- GdMoB4 (Pbam, Z = 4, X-ray diffraction): unit cell volume (measured) 257.5 Å³, or 10.73 Å³ per atom
- YMnSi (P4/nmm, 6 atoms per cell, powder): unit cell volume (measured) 112.7 Å³, or 18.78 Å³ per atom
- LaP (Fm-3m, 8 atoms per cell, diffraction): unit cell volume (measured) 218.7 Å³, or 27.34 Å³ per atom
- MoIr (Pmma, 4 atoms per cell, diffraction): unit cell volume (measured) 58.55 Å³, or 14.64 Å³ per atom
- CH2ON (P21/c, 20 atoms per cell, diffraction): unit cell volume (measured) 186.1 Å³, or 9.30 Å³ per atom
- ScFe2 (P63/mmc, 12 atoms per cell, 300 K, powder XRD): unit cell volume (measured) 174.3 Å³, or 14.53 Å³ per atom
- YS (Fm-3m, 8 atoms per cell): unit cell volume (measured) 165.5 Å³, or 20.68 Å³ per atom
- CaMg(CO3)2 (dolomite, R-3, hexagonal axes, 30 atoms per cell): unit cell volume (measured) 321.4 Å³, or 10.71 Å³ per atom
- Ni2P2C6O9 (P-43m, 38 atoms per cell, diffraction): unit cell volume (measured) 684 Å³, or 18.00 Å³ per atom
- BaCo2P2 (ThCr2Si2 type, I4/mmm, 10 atoms per cell, polycrystal, powder XRD Rietveld): unit cell volume (measured) 179.7 Å³, or 17.97 Å³ per atom
- C9H7Cl2NO3 (P-1, 44 atoms per cell, 296 K, diffraction): unit cell volume (measured) 501.2 Å³, or 11.39 Å³ per atom
- Ce2Sb (I4/mmm, 12 atoms per cell, 293 K, diffraction): unit cell volume (measured) 367.8 Å³, or 30.65 Å³ per atom
- Mg2Si (Fm-3m, Z = 4, diffraction): unit cell volume (measured) 256 Å³, or 21.34 Å³ per atom
- MoBr3 (Pmmn, 16 atoms per cell, X-ray diffraction): unit cell volume (measured) 459.3 Å³, or 28.70 Å³ per atom
- S2O5F2 (P-421c, Z = 4, diffraction): unit cell volume (measured) 523.9 Å³, or 14.55 Å³ per atom
- SrFeO3 (cubic perovskite, Pm-3m, Z = 1, powder, synchrotron XRD): unit cell volume (measured) 57.87 Å³, or 11.57 Å³ per atom
- NiH2C2N4 (Pnnm, Z = 2, 293 K, diffraction): unit cell volume (measured) 182.9 Å³, or 10.16 Å³ per atom
- C9H4F8IN2 (P-1, Z = 2, 153 K, diffraction): unit cell volume (measured) 601.8 Å³, or 12.54 Å³ per atom
- C13H15ClO7 (P1, 36 atoms per cell, 293 K, diffraction): unit cell volume (measured) 339.3 Å³, or 9.43 Å³ per atom
- ZnPSe3 (R-3, hexagonal axes, 30 atoms per cell, single crystal, single-crystal X-ray diffraction): unit cell volume (measured) 682.9 Å³, or 22.76 Å³ per atom
- Ni3C (rhombohedral, R-3c, 24 atoms per cell, hexagonal axes): unit cell volume (measured) 231.9 Å³, or 9.66 Å³ per atom
- K4ZnAs2 (R-3m, hexagonal axes, 21 atoms per cell, 293 K, diffraction): unit cell volume (measured) 770.1 Å³, or 36.67 Å³ per atom
- Cu5Sn2S7 (C2, Z = 2, 293 K, diffraction): unit cell volume (measured) 548.7 Å³, or 19.59 Å³ per atom
- ZnCr2O4 (cubic spinel, Fd-3m, 56 atoms per cell, 300 K, synchrotron X-ray powder diffraction): unit cell volume (measured) 577.5 Å³, or 10.31 Å³ per atom